First-principles data

| Compound | Space group | experiment | Functional | Result |
|---|---|---|---|---|
| vacancy-ordered double perovskite rubidium hexabromostannate | No. 225 | - | PBE+D3 | calculated minimum direct band gap 1.12 eV |
| KN5 | Cmcm | - | HSE06 hybrid DFT | calculated minimum direct band gap 7.01 eV |
| V2YLaO8 | No. 119 | - | HSE06 hybrid DFT | calculated minimum direct band gap 4.54 eV; calculated E_g (with SOC) 4.54 eV |
| LaLi2NaBr6 | No. 146 | - | HSE06 hybrid DFT | calculated minimum direct band gap 5.60 eV; calculated E_g (with SOC) 5.33 eV; calculated SOC-corrected minimum direct gap 5.52 eV |
| InNbCs4P4 | No. 23 | - | HSE06 hybrid DFT | calculated minimum direct band gap 1.64 eV; ρ_calc 3.94 g/cm3; decomposition energy ΔE_d (compound minus competing phases) 11 meV/atom |
| YbLiRb2F6 | No. 225 | - | HSE06 hybrid DFT | calculated minimum direct band gap 6.68 eV |
| β-SbO2 | C2/c | SbO2 (phase not stated): optical gap = 2.95 eV (UV spectroscopy); SbO2 (Pna21): band gap = 3.26 eV (powder, UV-vis absorption at room temperature) | HSE06 hybrid DFT | calculated minimum direct band gap 3.57 eV; calculated E_g (with SOC) 3.50 eV; calculated SOC-corrected minimum direct gap 3.57 eV |
| zirconyl oxalate (ZrO(C2O4)) | No. 62 | - | r²SCAN+rVV10 | calculated minimum direct band gap 3.82 eV |